First-principles data

Formula & Symmetry & Case & Method & Remark & Result & expt. \\
\hline
monoclinic NbGa & P2$_{1}$/m & - & HISS & - & calculated band-gap energy 0.00 eV & - \\
CO2-III & Cmce & at 4 GPa & BEEF-vdW & without LO-TO splitting & highest optical phonon frequency at Γ 2384 cm-1 & CO2 (alpha-CO2 (cubic), Pa-3): highest zone-centre phonon = 2344 cm⁻¹ (film, 65 K, infrared transmission spectroscopy) \\
Ta4CN3 & Pm-3m & - & r2SCAN meta-GGA & - & electric field gradient V$_{zz}$ at C 0.00 ×10²¹ V/m²; electric field gradient V$_{zz}$ at N 0.02 ×10²¹ V/m² & - \\
Al2P2Se6 & R3 & - & r²SCAN+rVV10 shifted to the HSE06 gap & - & RI at 589 nm (polarization ⊥ c) 4.48; refractive index along the c axis at 589 nm 2.90 & - \\
orthorhombic YRuB$_{4}$ & Pbam & - & r2SCAN meta-GGA & - & resistivity–mean free path product along the worst axis 35.4 ×10⁻¹⁶ Ω m² & - \\
monoclinic NbPt$_{6}$Ni$_{2}$ & C2/m & - & WC & doubtful: it includes the strain energy of another functional's geometry & formation energy -0.34 eV per atom & - \\
tetragonal Ti$_{2}$VMn$_{5}$B$_{2}$ & P4/mbm & - & r2SCAN meta-GGA & - & minimum Mn–B interatomic distance 2.12 Å; minimum V–Mn interatomic distance 2.47 Å; minimum Ti–Mn interatomic distance 2.55 Å & - \\
orthorhombic YLuSi$_{2}$ & Amm2 & - & DFT (PBEsol) & - & density of states N(E) averaged over approximately E$_{F}$ ± 0.2 eV 0.494 states/eV per atom; avg. Fermi velocity v$_{F}$ 4.661 10⁵ m/s; G$_{Hill}$ 69.57 GPa; modulus of elasticity (Hill average) 169.2 GPa; Poisson's ratio from the Hill-averaged bulk and shear moduli 0.216; longitudinal sound velocity v$_{l}$ (polycrystalline) 5.408 km s⁻¹ & - \\
orthorhombic Sr$_{3}$Mg$_{3}$Ga$_{8}$ & Immm & - & r2SCAN meta-GGA & - & Im ε$_{inter}$ at ħω = 0.5 eV 53; Im ε$_{inter}$ at ħω = 0.75 eV 28; Im ε$_{inter}$ at ħω = 1 eV 18; Im ε$_{inter}$ at ħω = 1.25 eV 23; Im ε$_{inter}$ at ħω = 1.5 eV 37; Im ε$_{inter}$ at ħω = 2 eV 29 & - \\
monoclinic Ag$_{2}$CdSiTeS$_{3}$ & Cm & substitutional Ru impurity at the Ag site & r²SCAN, against HSE06's band edges & - & depth of the donor charge transition level from the CBM 0.86 eV; energy separation between the deepest defect level and the nearest band edge 0.64 eV & - \\
CoRhSb2 & Pmma & - & r2SCAN meta-GGA & - & electronic density of states at the Fermi level N(E$_{F}$) 0.46 per eV per atom & - \\
tetragonal La$_{3}$Au$_{2}$Zn & P4/mmm & - & r2SCAN meta-GGA & - & occupation n_3d per Zn atom 9.9; mean energy of the filled zinc 3d states measured from the Fermi level -7.14 eV & - \\
triclinic ZrPtS$_{4}$ & P$\bar{1}$ & - & MACE-MPA-0+D3(BJ) (machine-learned potential) & - & V/N 20.3 Å3/atom & - \\
Cu(IO3)2·2H2O & P21/c & - & HSE06 hybrid DFT & - & calculated band-gap energy 4.04 eV & - \\
orthorhombic Ti$_{3}$W$_{2}$MoB$_{4}$ & Amm2 & - & r2SCAN meta-GGA & - & V/N 11.4 Å3/atom & - \\
Sr4Ti3O10 & I4/mmm & at 9 GPa & DFT (PBEsol) & - & average electron effective mass 0.57 m_0 & - \\
hexagonal Y$_{2}$Zn$_{2}$Te & P$\bar{6}$m2 & - & r2SCAN meta-GGA & - & Im ε$_{inter}$ at ħω = 0.5 eV 53; Im ε$_{inter}$ at ħω = 0.75 eV 32; Im ε$_{inter}$ at ħω = 1 eV 28; Im ε$_{inter}$ at ħω = 1.25 eV 18; Im ε$_{inter}$ at ħω = 1.5 eV 8.9; Im ε$_{inter}$ at ħω = 2 eV 6.0 & - \\
hexagonal Zr$_{2}$Ta$_{3}$Ir (10$\bar{1}$1) & P6$_{3}$/mmc & outermost layer a half-occupied layer of Ir, subsurface Ta & r2SCAN meta-GGA & - & surface energy σ 2.65 J/m^2 & - \\
Lu7YO12 & I212121 & at 600 K & r2SCAN meta-GGA & - & cubic anharmonic force as a percentage of the harmonic force at classical thermal displacements 20; percent 4-phonon contribution to τ⁻¹ of heat-carrying phonons 5; tunnelling contribution as a percentage of thermal conductivity 14 & - \\
tetragonal NdIrP & I4$_{1}$md & - & r2SCAN meta-GGA & - & mean imaginary part of the interband dielectric function from 800 to 2500 nm 25 & - \\
MnCo2PtN & P4/mmm & - & r2SCAN meta-GGA & - & V/N 11.3 Å3/atom & - \\
hexagonal YPdPtIn & P$\bar{6}$m2 & - & r2SCAN meta-GGA & - & rigidity modulus 37.8 GPa; E-modulus 103 GPa; Poisson coefficient 0.36; crystallographic density D$_{x}$ 10.4 g/cm³; bulk modulus of elasticity 121 GPa; universal anisotropic index 0.06 & - \\
orthorhombic ScIr$_{2}$Sn$_{2}$ & Pmmn & - & r2SCAN meta-GGA & - & electric field gradient V$_{zz}$ at Sc 3.16 ×10²¹ V/m²; EFG asymmetry parameter η at the Sc site 0.60; size of the Sc NMR quadrupolar coupling C$_{Q}$ 16.8 MHz; highest zero-field quadrupole resonance frequency of the Sc nuclei 3.47 MHz & - \\
triclinic Co(N$_{2}$H$_{5}$)$_{2}$(SO$_{4}$)$_{2}$ & P$\bar{1}$ & - & r²SCAN+U+rVV10 & - & electric field gradient V$_{zz}$ at Co -12.6 ×10²¹ V/m²; EFG asymmetry parameter η at the Co site 0.83; size of the Co NMR quadrupolar coupling C$_{Q}$ 128 MHz; highest zero-field quadrupole resonance frequency of the Co nuclei 25.4 MHz; electric field gradient V$_{zz}$ at S -0.63 ×10²¹ V/m²; EFG asymmetry parameter η at the S site 0.64 & - \\
ThBC & P4122 & - & r²SCAN+rVV10 & - & rigidity modulus 79 GPa; E-modulus 199 GPa & - \\
monoclinic Ti$_{3}$Fe$_{5}$As$_{4}$ & Pm & - & r2SCAN meta-GGA & - & occupation n_3d per Ti atom 3.1; mean energy of the filled titanium 3d states measured from the Fermi level -2.37 eV; occupation n_3d per Fe atom 6.8; mean energy of the filled iron 3d states measured from the Fermi level -3.04 eV; occupation n_4s per As atom 1.6; mean energy of the filled arsenic 4s states measured from the Fermi level -12.85 eV & - \\
MnCoCuZn & F-43m & - & r2SCAN meta-GGA & - & V/N 12.3 Å3/atom & - \\
tetragonal ZnBeGe$_{2}$N$_{4}$ & I$\bar{4}$ & Ge vacancy, 2d site at (0, 0.5, 0.75) & HSE06 hybrid DFT & further charges may be stable & (0/-2) transition level above the valence band 2.51 eV; (0/-2) transition level below the conduction band 1.32 eV; (-2/-3) triple acceptor level above the valence band 2.57 eV; (-2/-3) triple acceptor level below the conduction band 1.26 eV; (-3/-4) transition level above the valence band 3.22 eV; (-3/-4) transition level below the conduction band 0.60 eV & - \\
cubic Sr$_{2}$ZnIn & Fm$\bar{3}$m & - & r2SCAN meta-GGA & - & electronic density of states at the Fermi level N(E$_{F}$) 0.75 per eV per atom & - \\
SrY2O4 & Pnma & - & r2SCAN meta-GGA & - & magnetic moment 0.00 μB per atom & - \\
TaSe2 & R-3m & -0.8% biaxial strain in the (0001) plane & rev-vdW-DF2 & - & calculated band-gap energy 0.00 eV & unstrained TaSe2 (phase not stated): band gap = 0 eV (a metal, no gap) \\
Mg5VO6 & C2/m & - & r²SCAN+rVV10 & - & average electron effective mass 0.36 m_0 & - \\